Simulation summary

Calculations on B1 LiBr with GGA-PBEsol yield a mean atomic volume of 19.8 Å3/atom. When LiBr (Fm-3m) is measured, the volume is 20.81 Å³/atom (diffraction).

Calculations on RbBF4 (F-43m) with r²SCAN yield a mean atomic volume of 18.3 Å3/atom. In experiments on RbBF4 (Pnma), the volume is 15.61 Å³/atom (diffraction).

Calculations on KNaSO4 (P3m1) with r²SCAN yield a mean atomic volume of 13.8 Å3/atom. When it is measured, the volume is 13.96 Å³/atom (diffraction).

Calculations on KNiIn8 (Fm-3m) with r²SCAN yield a mean atomic volume of 28.7 Å3/atom.

With r²SCAN, we obtain for BaCu2O3 (C2/c) a mean atomic volume of 14.8 Å3/atom.

Calculations on beta-As2Te3 with r²SCAN yield a mean atomic volume of 29.5 Å3/atom. As measured, As2Te3 (C2/m) has a volume of 28.25 Å³/atom (diffraction).

With r²SCAN, we obtain for Ti4TcSi3 (I4/mcm) a mean atomic volume of 14.7 Å3/atom.

Calculations on In3SnPS3 (P3m1) with rev-vdW-DF2 yield a mean atomic volume of 27.1 Å3/atom.

With r²SCAN, we obtain for CeFe2B2C (I4/mmm) (non-spin-polarized) a mean atomic volume of 11.0 Å3/atom.

Calculations on CsCl-type IrAl (biaxially strained by -1.5% in the (001) plane) with PET-OMat-S (machine-learned potential) yield a mean atomic volume of 13.6 Å3/atom.

With GGA-PBE, we obtain for Zr3Ta2Ir3 (P63/mcm) a mean atomic volume of 18.7 Å3/atom.

Calculations on Ba2BiNbO6 (Cmc21) with GGA-PBE yield a mean atomic volume of 20.5 Å3/atom.